Calculated properties

Within DFT-r2SCAN, Tb2FeC4 (space group Ibam) is found to have a volume V at T = 300 K of 13.13 Å³/atom, a mass density at 300 K of 7.62 g/cm^3, a static bulk modulus of 150 GPa, a modulus of hydrostatic compression at a temperature of 0 K of 145 GPa, a modulus of hydrostatic compression at a temperature of 300 K of 143 GPa and a heat capacity Cp at 300 K of 128.1 J/(mol K). As measured, Ga2Se3 (Cc) has a volume of 24.56 Å³/atom (diffraction) and a bulk modulus of 51 GPa (powder, high-pressure X-ray diffraction). As measured, Ga2Se3 (α, F-43m) has a heat capacity of 116.3 J/(mol K) (298 K). Within DFT-r2SCAN, monoclinic gallium(III) selenide (Ga2Se3) is found to have a volume V at T = 300 K of 25.51 Å³/atom, a mass density at 300 K of 4.90 g/cm^3, a static bulk modulus of 35 GPa, a modulus of hydrostatic compression at a temperature of 0 K of 34 GPa, a modulus of hydrostatic compression at a temperature of 300 K of 33 GPa and a heat capacity Cp at 300 K of 118.5 J/(mol K). ordered ZnSe₀.₈₇₅S₀.₁₂₅ (space group F4̄3m, No. 216) was studied in DFT-r2SCAN, where its volume V at T = 300 K equals 22.52 Å³/atom, its mass density at 300 K equals 5.11 g/cm^3, its static bulk modulus equals 67 GPa, its modulus of hydrostatic compression at a temperature of 0 K equals 66 GPa, its modulus of hydrostatic compression at a temperature of 300 K equals 65 GPa and its heat capacity Cp at 300 K equals 47.4 J/(mol K). In the lab, Cu2ZnSnS4 (I-42m) shows a density of 4.567 g/cm³ (kesterite, powder, X-ray density, X-ray diffraction). In the lab, Cu2ZnSnS4 (I-4) shows a heat capacity of 190 J/(mol K) (polycrystal, 295 K, relaxation calorimetry). In the lab, Cu2ZnSnS4 (ordered kesterite, I-4) shows a bulk modulus of 74 GPa (300 K, high-pressure powder XRD). In the lab, Cu2ZnSnS4 (I-4) shows a volume of 20.02 Å³/atom (293 K, diffraction). Cu₂ZnSnS₄ (CZTS) (space group I4̄2m, No. 121) was studied in DFT-r2SCAN, where its volume V at T = 300 K equals 20.03 Å³/atom, its mass density at 300 K equals 4.55 g/cm^3, its static bulk modulus equals 77 GPa, its modulus of hydrostatic compression at a temperature of 0 K equals 76 GPa, its modulus of hydrostatic compression at a temperature of 300 K equals 74 GPa and its heat capacity Cp at 300 K equals 184.0 J/(mol K). Within DFT-r2SCAN, FeAl3Si2 (space group Pbcn) is found to have a volume V at T = 300 K of 14.40 Å³/atom, a mass density at 300 K of 3.71 g/cm^3, a static bulk modulus of 126 GPa, a modulus of hydrostatic compression at a temperature of 0 K of 122 GPa, a modulus of hydrostatic compression at a temperature of 300 K of 120 GPa and a heat capacity Cp at 300 K of 132.0 J/(mol K). In the lab, V5S8 (C2/m) shows a density of 3.9 g/cm³ (single crystal, F2/m setting, measured density). V₅S₈ (pentavanadium octasulfide) (space group C2/m, No. 12) was studied in DFT-r2SCAN, where its volume V at T = 300 K equals 17.60 Å³/atom, its mass density at 300 K equals 3.71 g/cm^3, its static bulk modulus equals 69 GPa, its modulus of hydrostatic compression at a temperature of 0 K equals 68 GPa, its modulus of hydrostatic compression at a temperature of 300 K equals 66 GPa and its heat capacity Cp at 300 K equals 290 J/(mol K). In experiments on Ca3BN3 (P4/mmm), the volume is 14.78 Å³/atom (diffraction). Ca₃BN₃ (space group P4/mmm, No. 123) was studied in DFT-r2SCAN, where its volume V at T = 300 K equals 14.80 Å³/atom, its mass density at 300 K equals 2.77 g/cm^3, its static bulk modulus equals 88 GPa, its modulus of hydrostatic compression at a temperature of 0 K equals 85 GPa, its modulus of hydrostatic compression at a temperature of 300 K equals 83 GPa and its heat capacity Cp at 300 K equals 135.1 J/(mol K). Experimentally, La3Ni2B2N3 (I4/mmm) has a volume of 14.38 Å³/atom (diffraction) and a density of 6.942 g/cm³ (tetragonal, calculated from X-ray cell). La₃Ni₂B₂N₃ (space group I4/mmm, No. 139) was studied in DFT-r2SCAN, where its volume V at T = 300 K equals 14.23 Å³/atom, its mass density at 300 K equals 6.97 g/cm^3, its static bulk modulus equals 151 GPa, its modulus of hydrostatic compression at a temperature of 0 K equals 148 GPa, its modulus of hydrostatic compression at a temperature of 300 K equals 144 GPa and its heat capacity Cp at 300 K equals 213 J/(mol K). MgAl₁₀O₁₆ (space group R3m, No. 160) was studied in DFT-r2SCAN, where its volume V at T = 300 K equals 9.39 Å³/atom, its mass density at 300 K equals 3.60 g/cm^3, its static bulk modulus equals 208 GPa, its modulus of hydrostatic compression at a temperature of 0 K equals 201 GPa, its modulus of hydrostatic compression at a temperature of 300 K equals 200 GPa and its heat capacity Cp at 300 K equals 437 J/(mol K). As measured, BaZnO2 (P3121) has a volume of 17.00 Å³/atom (diffraction). Within DFT-r2SCAN, BaZnO₂ (barium zincate) (space group P3₁21, No. 152) is found to have a volume V at T = 300 K of 16.99 Å³/atom, a mass density at 300 K of 5.73 g/cm^3, a static bulk modulus of 93 GPa, a modulus of hydrostatic compression at a temperature of 0 K of 91 GPa, a modulus of hydrostatic compression at a temperature of 300 K of 89 GPa and a heat capacity Cp at 300 K of 87.6 J/(mol K). YZnPO (space group R3̄m, No. 166) was studied in DFT-r2SCAN, where its volume V at T = 300 K equals 16.61 Å³/atom, its mass density at 300 K equals 5.03 g/cm^3, its static bulk modulus equals 108 GPa, its modulus of hydrostatic compression at a temperature of 0 K equals 106 GPa, its modulus of hydrostatic compression at a temperature of 300 K equals 103 GPa and its heat capacity Cp at 300 K equals 88.4 J/(mol K). ordered LiTa₀.₁₂₅Nb₀.₈₇₅O₃ (space group R3, No. 146) was studied in DFT-r2SCAN, where its volume V at T = 300 K equals 10.74 Å³/atom, its mass density at 300 K equals 4.91 g/cm^3, its static bulk modulus equals 118 GPa, its modulus of hydrostatic compression at a temperature of 0 K equals 112 GPa, its modulus of hydrostatic compression at a temperature of 300 K equals 109 GPa and its heat capacity Cp at 300 K equals 96.5 J/(mol K). Within DFT-r2SCAN, Gd3ScO6 (space group R-3) is found to have a volume V at T = 300 K of 14.81 Å³/atom, a mass density at 300 K of 6.87 g/cm^3, a static bulk modulus of 150 GPa, a modulus of hydrostatic compression at a temperature of 0 K of 146 GPa, a modulus of hydrostatic compression at a temperature of 300 K of 145 GPa and a heat capacity Cp at 300 K of 206 J/(mol K). Experimentally, Mg3V2O8 (orthorhombic, Cmce) has a density of 3.473 g/cm³ (calculated from unit cell, X-ray). Mg3V2O8 (space group R-3m) was studied in DFT-r2SCAN, where its volume V at T = 300 K equals 11.09 Å³/atom, its mass density at 300 K equals 3.49 g/cm^3, its static bulk modulus equals 125 GPa, its modulus of hydrostatic compression at a temperature of 0 K equals 121 GPa, its modulus of hydrostatic compression at a temperature of 300 K equals 119 GPa and its heat capacity Cp at 300 K equals 235 J/(mol K). Measurements on LuVO4 (I41/amd) find a volume of 12.80 Å³/atom (298 K, diffraction) and a bulk modulus of 147 GPa (powder, high-pressure X-ray diffraction in methanol-ethanol). Measurements on LuVO4 (zircon-type, I41/amd) find a density of 6.266 g/cm³ (single crystal, 296 K, X-ray density, single-crystal X-ray diffraction). scheelite-type LuVO4 (space group I41/a) was studied in DFT-r2SCAN, where its volume V at T = 300 K equals 11.42 Å³/atom, its mass density at 300 K equals 7.03 g/cm^3, its static bulk modulus equals 165 GPa, its modulus of hydrostatic compression at a temperature of 0 K equals 161 GPa, its modulus of hydrostatic compression at a temperature of 300 K equals 159 GPa and its heat capacity Cp at 300 K equals 111.6 J/(mol K). ZnAlON (space group Pmc2₁, No. 26) was studied in DFT-r2SCAN, where its volume V at T = 300 K equals 11.13 Å³/atom, its mass density at 300 K equals 4.56 g/cm^3, its static bulk modulus equals 172 GPa, its modulus of hydrostatic compression at a temperature of 0 K equals 167 GPa, its modulus of hydrostatic compression at a temperature of 300 K equals 166 GPa and its heat capacity Cp at 300 K equals 70.4 J/(mol K).